Computed values

KZrSe2F in P21/m
functional: r2SCAN+rVV10
electron effective mass: 0.83 electron masses

Ca4RuSn in C2/c, 119Sn Mössbauer spectroscopy
functional: r²SCAN
isomer shift against CaSnO3 or SnO2 (Sn): 1.87 mm/s
quadrupole splitting (Sn): -0.69 mm/s
field gradient Vzz (Sn): 8.18 ×10²¹ V/m²
field gradient's asymmetry (Sn): 0.38

P4ON6 in Pnnm
functional: r²SCAN
highest mode slope: 4.7 cm-1/GPa
highest mode Gruneisen parameter: 0.52
least Gruneisen parameter of modes from 50 cm-1: -8.7
bulk modulus: 159 GPa

MgHg3S4 in I-42m
functional: MACE-MPA-0 (machine-learned potential)
lowest optical phonon at the zone centre (negative if imaginary): 29.81 cm⁻¹

Ta5V in Cmmm, biaxial ε∥ = +0.75%, (010) plane
functional: SevenNet-l3i5 (machine-learned potential)
volume: 17.6 Å³ per atom

GdTaB4 in Pbam, (041) facet
functional: r²SCAN
work function: 3.84 eV

Mg4GeSe5 in I4/m, biaxial ε∥ = +0.5%, (001) plane
functional: MACE-MPA-0 (machine-learned potential)
energy relative to the unstrained cell: 0.451 meV/atom
mean in-plane stress, positive in tension: 0.667 GPa

C18H14O3 in P-1
functional: r2SCAN+rVV10
hole mass (at 8° from [01−1]): 4.4 m_e
hole mass (at 19° from [011]): 10 m_e
hole mass (at 11° from a): 32 m_e

KLi2MnBr6 in P-1
functional: r2SCAN+U+rVV10
hole mass (at 20° from the normal to the ac plane): 3.0 m_e
hole mass (at 17° from a): 14 m_e

C7H8MnN4O3 in P-1
functional: r2SCAN+rVV10
bulk over shear modulus: 2.04
longitudinal sound speed: 5.01 km/s
transverse sound speed: 2.73 km/s
mean sound speed: 3.04 km/s
Debye temperature: 431 K
minimum lattice thermal conductivity: 1.3 W/(m K)

MgBe2F6 in Ibam
functional: r2SCAN+U, scaled to measurement
energy of Mn²⁺'s emission from r2SCAN+U: 2.58 eV

Pt(111)/Bi2Se3(0001) Schottky contact
functional: r2SCAN+rVV10 with HSE06 band edges
remark: this method failed a lab check: a barrier's change between two metals on one substrate
hole barrier: 0.85 eV

Pd2InAl in Fm-3m, (110) surface
functional: r²SCAN
surface energy: 1.03 J/m²

La2Si2O7 (lanthanum disilicate) in C2/m, CB electrons
functional: HSE06 + spin-orbit coupling
highest power factor over relaxation time (with a coefficient of at least 100 microvolt per K, 300 K): 3.2 ×10¹⁰ W/(m K² s)
highest power factor over relaxation time (with a coefficient of at least 100 microvolt per K, 600 K): 8.5 ×10¹⁰ W/(m K² s)

NaRh2O4 in Pnma
functional: HSE
calculated band gap: 0.17 eV

CaFeCoGe2 in I-4m2
functional: r²SCAN
mean Bader basin volume (Ca): 13.2 Å³
mean Bader basin volume (Fe): 13.9 Å³
mean Bader basin volume (Co): 14.7 Å³
mean Bader basin volume (Ge): 21.0 Å³

IrTe6Br3 in R-3c, O on Br's site
functional: r2SCAN+rVV10 with HSE06 band edges
remark: further charges may be stable
transition level above valence band (0/-1): 0.56 eV
transition level below conduction band (0/-1): 1.11 eV

Ti3Pt4Sb4 in I-42m
functional: r²SCAN
elastic constant (C11): 185 GPa
elastic constant (C12): 112 GPa
elastic constant (C13): 108 GPa
elastic constant (C33): 180 GPa
elastic constant (C44): 59.4 GPa
elastic constant (C66): 66.0 GPa

matteuccite (NaHSO4·H2O)
functional: r²SCAN
elastic constant (C11): 52.7 GPa
elastic constant (C12): 21.1 GPa
elastic constant (C13): 16.5 GPa
elastic constant (C22): 57.2 GPa
elastic constant (C23): 19.4 GPa
elastic constant (C33): 38.7 GPa

ordered Cd0.25Zn0.75Se in P63mc
functional: HSE
calculated least direct gap: 2.19 eV
calculated band gap with spin-orbit coupling: 2.05 eV
observed: Cd0.25Zn0.75Se (alloy, F-43m): band gap 2.46 eV (film, 15 K, photoluminescence)

Ti4MoGeSi2 in Imm2, -1.2% biaxial strain in the (001) plane
functional: OFR2
density of states within about 0.2 eV of the Fermi level: 0.627 states/eV per atom

La8IrAs3Te4 in R-3m
functional: r2SCAN+rVV10
net spin moment (with spin-orbit coupling): 1.94 μB per formula unit

CaAg5 in F-43m
functional: r²SCAN
shear modulus: 23.9 GPa
Young's modulus: 64.9 GPa
Poisson ratio: 0.36
density: 8.05 g/cm³
hydrostatic bulk modulus: 76.8 GPa
universal anisotropy index: 0.24

TeO3 (tellurium trioxide) in Pnma, holes in the valence band
functional: HSE06 + spin-orbit coupling
Seebeck coefficient at 600 K (doping 1e+18 per cm³): 808 μV/K
Seebeck coefficient at 600 K (doping 1e+19 per cm³): 610 μV/K
Seebeck coefficient at 600 K (doping 1e+20 per cm³): 412 μV/K
Seebeck coefficient at 600 K (doping 1e+21 per cm³): 218 μV/K